r2SCAN+rVV10 predicts that mercury uranium oxide (Hg3UO6) (R-3) has a shear modulus of 17 GPa and a Young's modulus (Y) of 47 GPa.

PBEsol gives LuRu3B2 (P6/mmm) a shear modulus of 118 GPa and a Young's modulus (Y) of 305 GPa.

PBE gives rubidium niobium nitride (RbNbN2) (R-3m) a shear modulus of 82 GPa and a Young's modulus (Y) of 200 GPa.

r2SCAN gives Cs3AlBrCl5 (F-43m) a shear modulus of 7 GPa and a Young's modulus (Y) of 19 GPa.

r2SCAN gives Heusler Ni2VGa a shear modulus of 47.5 GPa and a Young's modulus (Y) of 132 GPa.

r2SCAN gives NaEuTa2O6 (Fm-3m) a shear modulus of 102.8 GPa and a Young's modulus (Y) of 265 GPa.

PBE predicts that beryllium boride (Be5B2) (I4_1/amd) has a shear modulus of 153 GPa and a Young's modulus (Y) of 345 GPa.

r2SCAN predicts that Ni3RhGe3Sb (Pm) has a shear modulus of 59 GPa and a Young's modulus (Y) of 156 GPa.

r2SCAN+rVV10 predicts that silver bismuth selenide (AgBiSe2) (P2_1/m) has a shear modulus of 12 GPa and a Young's modulus (Y) of 32 GPa.

PBE predicts that B2 NiAl has a shear modulus of 72.4 GPa and a Young's modulus (Y) of 189 GPa. As measured, it has a shear modulus of 70 GPa (single crystal, aggregate average of measured single-crystal constants) and a Young's modulus of 188 GPa (B2, polycrystal, 298 K, stoichiometric).

r2SCAN predicts that W2Fe3Si (P63/mmc) (no spin) has a shear modulus of 132 GPa and a Young's modulus (Y) of 349 GPa.

r2SCAN+U gives vanadium oxide (VO) (P6_3/mmc) a shear modulus of 107 GPa and a Young's modulus (Y) of 269 GPa.